When unstrained Ta2O5 (Amm2) is measured, the band gap is 4.0 eV (powder, diffuse reflectance). DD-RSH-CAM+SOC predicts that orthorhombic ditantalum pentoxide [#65] (+3.6% biaxial (100) strain at constant perpendicular cell length) has a calculated direct band gap of 4.932 eV.
HSE06 predicts that BiInO3 [Pna21] (+2.25% biaxial strain in the (100) plane, other dimensions held) has a calculated direct band gap of 4.292 eV and a median ħω of optical transitions of 7.223 eV.